Q: What does r2SCAN + spin-orbit coupling give for holes in SrScSi4N7 (P63mc)?
A: The Seebeck coefficient α for a doping density of 1e+18/cm³ at 300 K is 699 μV/K, the Seebeck coefficient α for a doping density of 1e+19/cm³ at 300 K is 500 μV/K, the Seebeck coefficient α for a doping density of 1e+20/cm³ at 300 K is 303 μV/K and the Seebeck coefficient α for a doping density of 1e+21/cm³ at 300 K is 110 μV/K.

Task: estimate the HSE06 result for Y2BiO2 (I4/mmm) (+3.6% uniaxial strain along [100]).
Answer: average DOS within approximately ±0.2 eV of the Fermi level 0.113 states/eV per atom

Q: What does r2SCAN+rVV10 give for Cr(110)/KBr(110) (rock salt structure)?
A: The metal–substrate distance is 2.53 angstrom.

Task: estimate the r2SCAN result for La2CoNi3Si4 (P-4m2).
Answer: volume per atom 16 Å³ per atom

Q: What does r2SCAN give for CrVS3 (P21/m)?
A: The maximum phonon wavenumber is 426 cm^-1, the frequency of the highest longitudinal optical (LO) mode at the Γ point is 419 cm^-1, the mean vibrational frequency is 251 cm^-1, the Debye temperature from the first moment of the phonon density of states is 482 K, the largest gap in the phonon spectrum is 0 cm^-1 and the zero-point energy is 46.7 meV per atom.

Task: estimate the r2SCAN+rVV10 result for a random alloy of CdxPb1−xTe (x = 0.879) (F-43m) (remark: The cell didn't keep the structure that is given, since its atoms moved up to 1.0 Å from their sites and it was strained by 4%, so its values are those of a distorted form).
Answer: mean Cd–Te bond distance in the given structure 2.83 angstrom and mean Pb–Te bond distance in the given structure 3.10 angstrom

Task: estimate the r2SCAN+SOC result for Ta2NbWC4(11-20) (R3m) (d_slab = 7.8 Å) (remark: doubtful: it includes the strain energy of another functional's geometry).
Answer: surface energy γ 3.1 J/m^2

Q: What does r2SCAN give for SrAu2In2 (Pnma)?
A: The intraband plasma frequency is 3.85 eV, the √⟨v_F²⟩ is 5.80 ×10⁵ m/s, the ρλ is 20.6 ×10⁻¹⁶ Ω m², the minimum plasma frequency is 3.32 eV, the maximum plasma energy ħω_p is 4.59 eV and the electrical resistivity times electron mean free path (ρ·λ) for transport along the best axis is 14.4 ×10⁻¹⁶ Ω m².

Q: What does r2SCAN give for HfGeSe (P4/nmm)?
A: The principal plasma energy ratio ħω_p,mid/ħω_p,max is 1, the solar absorptivity of a planar surface is 54 %, the visible light transmittance of a film 200 nm thick is 0.00 %, the plasmonic FOM (−Re ε/Im ε) at 555 nm is 0.00, the reflectance (555 nm) is 42 % and the polarization-dependent reflectance difference (555 nm) is 5 points.

Task: estimate the r2SCAN0 result for HfV2WO10 (P4).
Answer: theoretical band-gap energy 3.6 eV

Q: What does r2SCANh give for D022 VPt3 (I4/mmm) (remark: in its own antiferromagnetic order)?
A: The magnetic moment is 0.0 μ_B/atom.
Experiment gives it a saturation moment per atom of 0.025 μB (4.2 K, high-field magnetization to 150 kOe).

Task: estimate the PBEsol result for UTcC2(001) (Pnma) (d_slab = 16.4 Å).
Answer: work function φ 4.7 eV

Q: What does r2SCAN give for YbHCl (P4/nmm)?
A: The electronic contribution to the dielectric constant is 5.80, the ionic part of the relative permittivity is 4.79, the refractive index is 2.41, the Δn is 0.196, the below-bandgap Fresnel reflectance is 0.171 and the electronic polarizability is 7.12 Å³ per formula unit.

Task: estimate the r2SCAN+U result for Ca2CrNbO6 (P21/c).
Answer: magnetic moment 0.0 μ_B/atom

Q: What does r2SCAN give for Ca3SnS4 (P4/mmm)?
A: The theoretical spin-orbit-corrected direct band-gap energy is 0.52 eV.

Q: What does evGW@r2SCAN give for C4H4Cl2 (P-1) (at 1.5 GPa)?
A: The theoretical band-gap energy is 5.5 eV.

Task: estimate the r2SCAN+rVV10 with HSE06 band edges result for NiAl(110) on La2O3(0001) (A-type sesquioxide structure).
Answer: φ_Bn 1.87 eV

Q: What does r2SCAN+rVV10 give for Na4CeAc3S8 (R-3m)?
A: The S 3p orbital occupancy per atom is 4.8 and the centroid of the occupied S 3p PDOS (E_VBM = 0) is -2.89 eV.

Q: What does r2SCAN give for TiCuSi2 (I4/mmm)?
A: The CIE 1976 lightness is 79, the a* (CIELAB colour) is 1, the b* value is 3 and the C* (CIELAB color) is 3.

Q: What does r2SCAN+DMFT at 600 K with a fixed double counting give for KTiTe2 (P2/c) (double counting: fixed, bands: r2scan, kelvin: 600)?
A: The spectral weight on magnetic ions normalised to the total at the poorer edge of the DMFT energy gap, assigned 0 if there is no gap or a broad band sets it is 0.00 %.

Task: estimate the r2SCAN+rVV10 result for 47.8HfO2·43.5ZrO2·8.7Y2O3 glass (remark: a learned potential made the glass).
Answer: density (d) 7.243 g/cm³, modulus of elasticity in tension 147 GPa, ⟨CN_cation⟩ 6.51, average bond distance 2.151 angstrom and formation energy -3.73 eV atom⁻¹

Task: estimate the HSE06 + spin-orbit coupling result for holes in Sn4GeSe5 (I4).
Answer: maximum S²σ/τ at 300 K 20 ×10¹⁰ W/(m K² s), maximum S²σ/τ at 600 K 61 ×10¹⁰ W/(m K² s) and maximum S²σ/τ at 900 K 100 ×10¹⁰ W/(m K² s)

Q: What does r2SCAN give for BaErCuSe3 (Cmcm)?
A: The dimensionless Fröhlich hole–LO-phonon coupling strength is 1.6 and the electron Fröhlich coupling constant is 1.5.

Q: What does r2SCAN give for Ca6RhAg2 (P-62m) (remark: metallic, and in good metals electrons carry most of the heat)?
A: The κ_el at 300 K from the Wiedemann–Franz relation is 29 W/m·K, the Pugh's ratio B/G is 2.16, the longitudinal speed of sound is 3.94 km s⁻¹, the transverse wave speed c_T is 2.11 km s⁻¹, the mean sound speed is 2.35 km s⁻¹, the Debye temperature θ_D is 230 K and the minimum lattice thermal conductivity is 0.49 W/m·K.

Q: What does LAK give for Magnéli phase tetravanadium heptoxide?
A: The m_spin(V) is 1.41 μB.

Q: What does r2SCAN give for Ca2Ga3Si (Pmm2)?
A: The intraband plasma frequency is 3.54 eV, the √⟨v_F²⟩ is 6.57 ×10⁵ m/s, the ρλ is 26.6 ×10⁻¹⁶ Ω m², the minimum plasma frequency is 3.31 eV, the maximum plasma energy ħω_p is 3.82 eV and the electrical resistivity times electron mean free path (ρ·λ) for transport along the best axis is 23.0 ×10⁻¹⁶ Ω m².

Q: What does r2SCAN+D3(BJ) give for Na2BaSrSb2 (P-4m2) (remark: without LO-TO splitting)?
A: The highest Γ-point phonon frequency is 165 cm^-1.

Task: estimate the r2SCAN + spin-orbit coupling result for CuIn5Se4S4 (P-42m) (remark: The undoped crystal's own electrons and holes change the coefficient by 10 μV/K or more up to 10¹⁹ per cm³ at 600 K and up to 10²⁰ at 900 K, and the second set's often at heavier doping and lower temperature too. Those values, of which some even have their sign reversed, hang on the gap, and on giving electrons and holes the same relaxation time. r2SCAN usually makes a gap too narrow. HSE06 gives these bands a gap of 1.34 eV; The holes are so heavy that they may hop rather than move in bands, which the calculation assumes).
Answer: intrinsic carrier concentration n_i at T = 600 K 2.2e+17 cm⁻³ and intrinsic carrier concentration n_i at T = 900 K 3e+18 cm⁻³

Q: What does r2SCAN give for Ba3SrRu2O9(010) (C2/c) (terminated by a half-occupied layer of Ba2Sr2, with O beneath)?
A: The surface energy γ is 0.9 J/m^2.

Q: What does r2SCAN give for Hf2Zr4CoSn2 (Amm2)?
A: The Debye temperature (elastic) is 316.6 K.

Task: estimate the r2SCAN result for Mg2GeSe4 (Pnma).
Answer: volume per atom 24 Å³ per atom

Task: estimate the r2SCAN result for Ta2V4O9(0001) (P-3c1).
Answer: VBM depth below vacuum 3.3 eV